| Compound | Space group | System | lab value | Theory | Result |
|---|---|---|---|---|---|
| tetragonal TiPbO₃ | P4mm, No. 99 | +1% biaxial strain in the (110) plane | - | TPSSh | calculated min. direct gap 3.646 eV |
| zinc-blende ZnS | F-43m | +3% shear strain between [110] and [001] | unstrained ZnS (sphalerite, F-43m): band gap = 3.54 eV (298 K) | TPSSh | calculated min. direct gap 2.978 eV |
| kesterite ZnCu₂GeS₄ | - | +2% biaxial strain in the (100) plane | unstrained ZnCu2GeS4 (I-4): band gap = 2.07 eV (300 K, optical transmission) | optB88-vdW+U | calculated min. direct gap 1.167 eV |
| InGaCl6 | C2 | - | - | HSE06+D3 | calculated min. direct gap 5.279 eV; 50th-percentile optical transition energy 10.38 eV |
| Li3PO4 | Pnma | - | optical gap = 8.16 eV (single crystal, 293 K, optical absorption edge at K = 100 cm-1) | DFT-HSE06 | calculated min. direct gap 7.894 eV |
| LiNaSeO₄ | I4̄, No. 82 | - | - | HSEsol | calculated min. direct gap 6.325 eV |
| Zn8SeTe7 | P3m1 | -1% biaxial strain in the (10-10) plane | - | GW (G₀W₀@r2SCAN) | calculated min. direct gap 1.845 eV |
| ZnSe | - | -3% uniaxial strain along [111] | unstrained ZnSe (cubic, F-43m): band gap = 2.8 eV | GAM | calculated min. direct gap 1.134 eV |